| crystal | symmetry | system | theory | remark | result | experiment |
|---|---|---|---|---|---|---|
| Zn₂Mg₂S₂SeTe | Pmm2, No. 25 | (1+1) SL | PET-OMat-S (machine-learned potential) | - | bulk modulus 51 GPa | - |
| hexagonal Ga₂S₃ | - | +2% isotropic strain within the (0001) plane | DFT-r2SCAN | - | lattice constant a 6.607 Å; lattice constant c 18.02 Å; density 3.447 g/cm³; longest distance from Ga to its first shell of neighbours 2.351 Å; strain normal to the (0001) plane -0.695 % | unstrained Ga2S3 (P61): a = 6.385, c = 18.04 Å (diffraction structure determination); unstrained Ga2S3 (β): density 3.63 g/cm³ (300 K) |
| Pt(100) grown on AgBr(100) | - | - | r2SCAN+rVV10 | this method failed a lab check: work of separation | work of separation 1.48 J/m² | - |
| SrAs3 | C2/m | - | DFT-HSE06 | - | volume 25 Å³/atom | - |
| Zn₂SrBaO₂Se₂ | P3m1, No. 156 | - | DFT-r2SCAN | - | strongest infrared line 535 cm-1; strongest infrared line's intensity 972 km/mol; total infrared intensity 3389 km/mol; highest polar longitudinal frequency 600 cm-1 | - |
| baddeleyite-type HfO₂ | - | N–Sn defect pair (Nᵢ–Sn_Hf) | DFT-r2SCAN | - | metastable transition level above valence band (+4/+3) -0.62 eV; metastable transition level above valence band (-1/-2) 3.59 eV; metastable transition level above valence band (-2/-3) 2.39 eV | - |
| C7H6Br2N4Zn | P21/c | - | r2SCAN+rVV10 | - | distance to the next valence band 0.00 eV | - |
| Pb₃O₄ | Pbam, No. 55 | Sr incorporated on the Pb sublattice (Sr_Pb) (site 1 of 2), 1 in every 12 substituted | DFT-PBEsol | - | lattice constant a 6.459 Å; lattice constant b 10.26 Å; lattice constant c 3.510 Å; mean distance from the doped site to its 6 nearest neighbours 2.458 Å; change in volume per atom -0.049 % | - |